Simulation summary

| formula | symmetry | case | experiment | method | remark | result |
|---|---|---|---|---|---|---|
| tetragonal Zn4OF6 | P4_2/nmc | - | - | HSE | - | computed direct band gap 5.27 eV; computed Eg^SOC 5.18 eV |
| tetragonal Ti4MnFe3 | P4/mmm | - | - | r²SCAN | - | ωp 3.66 eV; rms band velocity at the Fermi level 4.31 ×10⁵ m/s; ρλ 17.8 ×10⁻¹⁶ Ω m²; lowest Drude plasma frequency 2.69 eV; largest principal plasma frequency 4.06 eV; resistivity × MFP along the best axis 14.2 ×10⁻¹⁶ Ω m² |
| amorphous Hf31Si25Al22Y22 oxide | - | - | - | r2SCAN+rVV10 | a learned potential made the glass; this method failed its lab check; its conductivities tend to be low | kAF (T = 100 K) 0.381 W/mK; kAF (T = 150 K) 0.531 W/mK; kAF (T = 200 K) 0.643 W/mK; kAF (T = 250 K) 0.724 W/mK; kAF (T = 400 K) 0.859 W/mK; kAF (T = 500 K) 0.903 W/mK |
| F-43m ScPdSb(110) covered by Cmcm SnSe(111) | - | - | - | r2SCAN+rVV10 with HSE06 band edges | - | barrier height for holes going from SnSe to ScPdSb -0.579 eV; barrier height for electrons going from ScPdSb to SnSe -0.489 eV |
| CsCuF6 | R-3 | +0.5% biaxial strain in the (10-10) plane | - | PBEsol+DMFT | - | largest lasting magnetic moment of any d shell in the paramagnetic regime 0.000 Bohr magnetons; largest instantaneous d-shell moment m_inst 1.107 Bohr magnetons |
| RuAl(110)/BaO(001) interface | - | - | - | r2SCAN+rVV10 | - | interface spacing 2.43 Å |
| rhombohedral NaFe3Cl12 | R3c | - | - | r2SCAN+U+rVV10 | - | magnetisation μ0M 0.33 T; spin polarization of the density of states at the Fermi level 100 % |
| orthorhombic Rh2B | Pnma | - | - | r²SCAN | - | ωp 3.27 eV; rms band velocity at the Fermi level 2.51 ×10⁵ m/s; ρλ 12.8 ×10⁻¹⁶ Ω m²; lowest Drude plasma frequency 2.93 eV; largest principal plasma frequency 3.47 eV; resistivity × MFP along the best axis 11.3 ×10⁻¹⁶ Ω m² |
| hexagonal zinc telluride | P6_3mc | (10-10) biaxial strain, ε = -0.8% | unstrained ZnTe (P63mc): volume 27.59 Å³/atom (diffraction) | CHGNet 0.3.0 (machine-learned potential) | - | mean atomic volume 29.5 Å³/atom |
| orthorhombic AgMnPdO4 | Imma | - | - | r²SCAN | - | avg. spin mag. moment per Mn (own + induced) 3.94 Bohr magnetons |
| hexagonal Tl5Pu3O12 | P-62m | - | - | r²SCAN | - | site-resolved magnetic moment (Pu) 1.66 Bohr magnetons |
| monoclinic Cd5(BO3)3Cl | Cm | - | volume 12.50 Å³/atom (296 K, diffraction) | r²SCAN | - | mean atomic volume 12.6 Å³/atom |
| α-quartz-type boron orthophosphate | - | calculated at 600 K | - | r²SCAN | - | lattice component of thermal conductivity (κl) 6.7 W/mK; lattice contribution to thermal conductivity in the isotopically pure limit 6.8 W/mK; κ_lat (grain size 100 nm) 5.4 W/mK; lattice thermal diffusivity 1.9 mm²/s; constant-volume volumetric heat capacity ρc_v 3.46 MJ/(m³ K); heat-capacity-weighted anharmonic phonon linewidth as a percentage of frequency 2.4 |
| cubic lithium astatide | Fm-3m | - | - | the relaxation of a second structure type (r2SCAN+rVV10) | - | change in DFT band gap on going to the zinc-blende structure 0.19 eV; ΔV/V_initial (initial phase → zinc blende) 20.4 % |
| orthorhombic ScMnNi | Imma | - | - | r²SCAN | - | density of electronic states at εF 0.57 per eV per atom |
| CsPbO6I | P312 | on the lattice of CsGeO6I | - | HSE | without LO-TO splitting | highest phonon wavenumber at q = 0 (without LO–TO splitting) 756 cm⁻¹ |
| C3H5AuClN | P21/m | at 2 GPa | - | rVV10 | - | computed VBM–CBM gap 2.98 eV |
| RbAlTi2O6 | C2/c | - | - | r²SCAN | - | formation energy from the elements -3.09 eV atom⁻¹ |
| cubic CuZnSn | F-43m | - | - | r²SCAN | - | ε2 at 0.5 eV excluding the intraband (Drude) term 34; ε2 at 0.75 eV excluding the intraband (Drude) term 29; ε2 at 1 eV excluding the intraband (Drude) term 12; ε2 at 1.25 eV excluding the intraband (Drude) term 12; ε2 at 1.5 eV excluding the intraband (Drude) term 10; ε2 at 2 eV excluding the intraband (Drude) term 13 |
| glassy C90Si10 (ρ = 3.299 g/cm³) | - | - | - | r2SCAN+rVV10 | a learned potential made the glass; the glass is under strong stress | glass-limit thermal conductivity at 300 K from Cahill's formula 1.9 W/mK; Cahill-Pohl minimum thermal conductivity at high temperature 5.1 W/mK; longitudinal elastic wave speed 14.6 km s⁻¹; transverse speed of sound 9.06 km s⁻¹ |
| Y2FeNi3Ge4 | P-4m2 | - | - | r²SCAN | - | average atomic basin volume of yttrium from Bader analysis 15.0 Å3; average atomic basin volume of iron from Bader analysis 13.7 Å3; average atomic basin volume of nickel from Bader analysis 14.7 Å3; average atomic basin volume of germanium from Bader analysis 18.0 Å3 |
| orthorhombic Sc2CoNi2 | Immm | - | - | r2SCAN with spin–orbit coupling | - | orbital moment μL of Sc for b-axis magnetisation -0.001 Bohr magnetons; orbital moment μL of Co for b-axis magnetisation 0.076 Bohr magnetons; orbital moment μL of Ni for b-axis magnetisation 0.023 Bohr magnetons; orbital magnetic moment of cobalt with spins along the a axis 0.080 Bohr magnetons; orbital magnetic moment of nickel with spins along the a axis 0.018 Bohr magnetons |
| monoclinic Li3PuCl7 | Cm | - | - | r2SCAN+rVV10 | - | magnetisation μ0M 0.18 T |
| trigonal Ba3CaRu2O9 | P-3m1 | - | - | r²SCAN | - | energy above hull (E_hull) 0.0 meV atom⁻¹; cohesive energy 5.47 eV atom⁻¹; crystal density 6.32 g/cm3 |
| tetragonal WAg5Zn4 | P4/mmm | - | - | PET-OMat-S (machine-learned potential) | - | formation energy from the elements 0.11 eV atom⁻¹ |
| elemental bismuth-II | - | - | - | r2SCAN+rVV10 | - | volume-specific absorption cross-section σ_abs/V of a small sphere in H₂O (400–700 nm) 11 μm²/μm³; volume-specific absorption cross-section σ_abs/V of a small sphere in H₂O (700–1350 nm) 2.5 μm²/μm³ |
| B1 baria(210) surface | - | terminated by half a layer of BaO, with BaO beneath | - | r²SCAN | - | E_surf 0.64 J/m² |
| monoclinic Ni2SbAs3 | Pm | - | - | HSE | - | computed Eg^SOC 0.00 eV |
| monoclinic Ba2Sr3Ca4 | C2/m | - | - | r²SCAN | - | bulk modulus B 13 GPa |
| tetragonal RhNi | P4/mmm | - | Ni0.5Rh0.5 (alloy, Fm-3m): resistivity 40.9 μΩ cm | r²SCAN | - | phonon resistivity ρph perpendicular to c at T = 300 K 6.896 μΩ·cm; c-axis ρe-ph at 300 K 7.460 μΩ·cm; electron-phonon coupling constant λ 0.330; 300 K electron mean free path 6.751 nm |
| tetragonal LaFeGe | I4_1md | - | - | GGA-PBEsol | not the ground state | net magnetization 0.56 μB/atom |
| trigonal YScInN3 | P3m1 | (0001) in-plane biaxial strain of -3%, no out-of-plane cell relaxation | - | GGA-PBEsol | - | strain energy 36.28 meV atom⁻¹; mean in-plane stress (negative in compression) -16.06 GPa |